Simulation summary

bismuth disulfide (BiS2) (P2_1, no. 4)
functional: r2SCAN+rVV10
second-order elastic constant C11: 84.5 GPa
second-order elastic constant C12: 9.2 GPa
second-order elastic constant C13: 37.9 GPa
second-order elastic constant C22: 72.3 GPa
second-order elastic constant C23: 15.3 GPa
second-order elastic constant C33: 76.9 GPa

AlGaAs2(100) [zincblende (110)] on SnO2(100)
functional: r2SCAN+rVV10 with HSE06 band edges
barrier height for holes going from AlGaAs2 to SnO2: 3.28 eV
barrier height for electrons going from SnO2 to AlGaAs2: 2.17 eV

ordered Hg0.4Zn0.6Se0.4Te0.6 (11-20) (R3m, no. 160), 4.3 Å thick
functional: HSE06
theoretical electronic band gap: 2.5 eV

Fe69Co18Zr7P6 glass (at.%)
functional: r²SCAN
remark: a learned potential made the glass
volumetric mass density: 7.579 g/cm^3
average coordination number: 12.52
bond length averaged over all bonds: 2.614 Å
formation energy relative to the pure elements: -0.019 eV/atom

SnNp3Rb3Se8 (P2/m, no. 10)
functional: r2SCAN+rVV10
formation energy per atom: -1.5 eV/atom

WLiSbO6 (110) (Pbcn, no. 60), outermost layer LiO, subsurface O, from the bulk band edges
functional: HSE06
conduction band minimum below the vacuum level: 4.4 eV

CsMgVI6 (C2)
functional: r2SCAN+U+rVV10
distance to the convex hull: 67 meV/atom
ρ_calc: 4.04 g/cm^3
spin-orbit-corrected formation energy per atom: -1.004 eV/atom

GaSF (P3m1)
functional: r2SCAN+D3(BJ)
theoretical electronic band gap: 3.8 eV

La3CuSiSe7 (P63)
functional: r2SCAN and r2SCAN+rVV10
high-frequency dielectric constant ε∞: 7.57
phonon contribution to the static permittivity: 7.30
refractive index n: 2.75
birefringence Δn: 0.061
sub-bandgap reflectance: 0.218
electronic polarizability: 49.7 Å³ per formula unit

SnGaZn (I4mm, no. 107)
functional: r²SCAN
ρ × λ (worst axis): 9.53 ×10⁻¹⁶ Ω m²

amorphous H32Si68 (1.842 g/cc)
functional: r2SCAN+rVV10
remark: a learned potential made the glass; the alloy has partly unmixed
minimum thermal conductivity at 300 K (Cahill-Pohl model): 0.95 W/(m K)
Cahill-Pohl minimum thermal conductivity at high temperature: 1.1 W/(m K)
longitudinal sound velocity: 6.04 km/s
shear-wave velocity VS: 3.55 km/s

C12H10CoKN10 (C2/c)
functional: r2SCAN+rVV10 shifted to the HSE06 gap
static refractive index n(0): 1.67
high-frequency dielectric constant ε∞: 2.77
real refractive index (589 nm): 1.69
long-wavelength refractive-index anisotropy: 0.168
589 nm birefringence: 0.177
Abbe value: 42

C18H12Cl2N2O (P-1, no. 2)
functional: HSE06
theoretical direct band gap: 3.15 eV
theoretical electronic band gap Eg with SOC included: 3.09 eV

CeBaNa2F8 (I-4m2, no. 119)
functional: HSE06
theoretical direct band gap: 4.73 eV
theoretical electronic band gap Eg with SOC included: 4.57 eV
theoretical lowest direct energy gap with spin–orbit effects: 4.57 eV

Pt3Pb on top of InP(001)
functional: r²SCAN
areal energy density of the interface: -0.71 J/m^2

C22H14N2O2S (C2/c), +1.6% biaxial strain in the (100) plane
functional: r2SCAN+D3(BJ)
V/N: 11 Å^3/atom
measured: unstrained C22H14N2O2S (C2/c): volume = 10.67 Å³/atom (293 K, diffraction)

NiHf6Sb2 (P-62m, no. 189)
functional: r²SCAN
ρ(300 K): 45 μΩ·cm

Ir3Sc4 (R-3m, no. 166)
functional: PBEsol
average DOS within approximately ±0.4 eV of the Fermi level: 0.498 states/eV per atom

GaZn2Ag4 (Cmmm, no. 65)
functional: r²SCAN
unscreened Drude plasma energy: 6.44 eV
lowest bare plasma energy over all polarisations: 5.27 eV
first (lowest) plasmon energy: 9.69 eV
Q_LSP (−ε′/ε″) at 633 nm: 0.34
solar-weighted absorptance of an optically thick sample: 28 %
visible light transmission (VLT) through a 10 nm film: 21 %

Ac2ScInO6 (P21/c)
functional: r2SCAN shifted to the HSE06 gap
refractive index at 589 nm normal to the ab plane: 2.06
b-axis refractive index at 589 nm: 2.07
refractive index at 589 nm for light polarized along a: 2.08

In2MnBiS6 (P2_1/m, no. 11)
functional: r2SCAN+rVV10
valence-band density-of-states effective mass: 4.4 m_e
valence-band effective DOS at 300 K: 2.4e+20 cm⁻³
energy separation to the next valence band of the same spin: 0.02 eV

Zn5Pd6Mn (Cmmm, no. 65)
functional: r²SCAN
ρ × λ (worst axis): 32.5 ×10⁻¹⁶ Ω m²

CoAg3Cl2F6 (P-1, no. 2)
functional: r2SCAN+U
average Bader charge of Ag: 0.97 e
average Bader charge of Co: 1.97 e
average Bader charge of Cl: -0.39 e
average Bader charge of F: -0.69 e

Ti4GaS8 (F-43m, no. 216)
functional: r²SCAN
N_4s(EF) of Ga in states/(eV·Ga atom): 0.024
N_4p(EF) of Ga in states/(eV·Ga atom): 0.031
N_3d(EF) of Ti in states/(eV·Ti atom): 0.54
N_3p(EF) of S in states/(eV·S atom): 0.040